r2SCAN+rVV10 gives ordered ZrSe$_{1.5}$S$_{0.5}$ (Pmn2$_1$) (at T = 600 K) a cutoff frequency for 50% of the phonon heat transport of 39 cm⁻¹ and a cutoff frequency for 90% of the phonon heat transport of 114 cm⁻¹. r2SCAN+rVV10 gives HfO$_2$(111) [Fm-3m]/InSb(111)A [F-43m] an interfacial work of separation of 0.369 J m-2 and a d$_{min}$ (film–substrate) of 2.81 angstrom. PBEsol gives TaMo$_4$Ni (P3m1) a volumetric mass density of 11.33 g cm⁻³, a mean nearest-neighbour distance of 2.683 angstrom, a lattice parameter a of 2.736 angstrom, a unit-cell parameter c of 14.09 angstrom and a mean Ta-site bond distance (CN = 12) of 2.858 angstrom. r2SCAN gives CrPdPt$_3$ (C2/m) a theoretical electronic band gap of 0.00 eV. Experiment gives unstrained YbPt (Pnma) a volume of 20.63 Å³/atom (diffraction). PET-OMat-S (machine-learned potential) predicts that YbPt (Pm-3m) (-1.2% isotropic strain within the (111) plane) has a volume of 20.0 Å³/atom. PBEsol predicts that Ga$_2$AlB$_2$P$_5$ (R3m) has a G$_{VRH}$ of 65.24 GPa, a Young's modulus E in the Hill approximation of 162.0 GPa, a second-order elastic constant C$_{11}$ of 188.8 GPa, a second-order elastic constant C$_{12}$ of 53.17 GPa and a second-order elastic constant C$_{13}$ of 52.10 GPa. r2SCAN+rVV10 with HSE06 band edges gives Cu$_3$NbS$_4$(110) [P-43m] deposited on GdGaO$_3$(001) [Pnma] (remark: 4f levels left out) a VBM of Cu$_3$NbS$_4$ relative to GdGaO$_3$ of 1.94 eV and a CBM of Cu$_3$NbS$_4$ relative to GdGaO$_3$ of -1.30 eV. r2SCAN+rVV10 predicts that Y5NiBi2 (Pnma) has a density of states at the Fermi energy including spin-orbit interaction of 0.57 per eV per atom. r2SCAN+U predicts that RhV2O5 (P1) has a volumetric mass density of 5.67 g cm⁻³. r2SCAN+U gives CrSnSbO6 (P42nm) a phonon free energy F$_{ph}$(50 K) of 76 meV atom⁻¹, a phonon free energy F$_{ph}$(100 K) of 75 meV atom⁻¹, a phonon free energy F$_{ph}$(200 K) of 69 meV atom⁻¹, a phonon free energy F$_{ph}$(298 K) of 56 meV atom⁻¹, a phonon free energy F$_{ph}$(600 K) of -17 meV atom⁻¹ and a phonon free energy F$_{ph}$(1000 K) of -169 meV atom⁻¹. r2SCAN+rVV10 predicts that Tl$_2$SrO$_4$ (Pnma) has a volumetric mass density of 9.26 g cm⁻³, a ΔE vs. competing phases of -42 meV atom⁻¹ and a cohesive energy (E$_{coh}$) of 4.11 eV atom⁻¹. r2SCAN gives La$_3$Al$_2$Sn$_4$ (C2/m) an unscreened free-electron (Drude) plasma energy of 2.94 eV, a lowest of the three principal unscreened plasma energies of 2.69 eV, a lowest volume plasmon energy E$_p$ of 12.98 eV, an opaque-surface solar absorptance α$_{sol}$ of 43 %, a light transmittance τ$_v$ of a 10 nm layer of 24 % and a hyperbolic bandwidth of 0.00 eV. r2SCAN+rVV10 with HSE06 band edges predicts that a Nb(110) [Im-3m]/MgF$_2$(110) [P4$_2$/mnm] Schottky contact (remark: this method failed a lab check: a barrier's change between two metals on one substrate) has an n-type Schottky barrier of 2.49 eV and a p-type Schottky barrier of 7.14 eV. r2SCAN predicts that LaTaRu (P4/nmm) has a 4d-projected electron count per Ru site in the occupied bands of 7.3 and a Ru 4d-band center vs. E$_F$ (occupied states) of -2.61 eV. As measured, PdBr2 (amorphous) has a density of 5.173 g/cm³ (288 K). r2SCAN+rVV10 gives PdBr$_2$ (C2/c) a modulus of elasticity in shear of 7.1 GPa, a Young's modulus of 18.6 GPa, a Poisson's ratio σ of 0.31, a volumetric mass density of 5.50 g cm⁻³, an incompressibility K of 15.5 GPa and a universal anisotropy index (5G_V/G$_R$ + K$_V$/K$_R$ − 6) of 2.3. M06-HF gives Li2TaBiO6 (R3) a theoretical smallest valence-to-conduction band gap at the same k-point of 9.627 eV. PBEsol predicts that the (110) face of Ca$_5$Ag (P4/mmm) (5.3 Å slab) has an electronic density of states near the Fermi level (within about 0.2 eV) of 1.054 states/eV per atom. r2SCAN predicts that Hf5Co4Pd (P4/mmm) has a nearest-neighbour Hf–Co distance of 2.74 angstrom and a nearest-neighbour Hf–Pd distance of 2.87 angstrom. PBEsol gives Hf substituting for Nb in TaNbC2 (P4/nmm) (1 in 8) an electronic density of states near the Fermi level (within about 0.4 eV) of 0.328 states/eV per atom. r2SCAN+rVV10 predicts that Cs$_2$Sb$_3$ (Fmmm) has a theoretical electronic band gap of 0.45 eV. r2SCAN gives SrCaZn2 (P4/mmm) an ω$_p$ of 5.32 eV, an rms Fermi velocity ⟨v_F²⟩^(1/2) of 7.06 ×10⁵ m/s, a bulk resistivity × electron mean free path of 13.2 ×10⁻¹⁶ Ω m², a minimum plasma frequency of 5.22 eV, a max. plasma freq. of 5.36 eV and a resistivity × MFP along the best axis of 13.1 ×10⁻¹⁶ Ω m². r2SCAN gives Na2ScTiO4 (P2/m) (+1.6% biaxial strain in the (001) plane) a lattice parameter a of 5.462 angstrom, a lattice parameter b of 3.138 angstrom, a unit-cell parameter c of 5.649 angstrom, a volumetric mass density of 3.676 g cm⁻³, a mean nearest-neighbour distance of 2.182 angstrom and a shortest bond length from Ti to its first coordination sphere of 2.098 angstrom. PET-OMat-S (machine-learned potential) predicts that Ta$_3$Li$_2$ (I4/mmm) (remark: without LO-TO splitting) has an ω$_{max}$(Γ) of 381 cm⁻¹. r2SCAN predicts that AgSbSe$_2$ (C2/c) has a principal component of the electric field gradient at the selenium site of 18.9 ×10²¹ V/m² and a Se quadrupolar asymmetry parameter η$_Q$ of 0.79.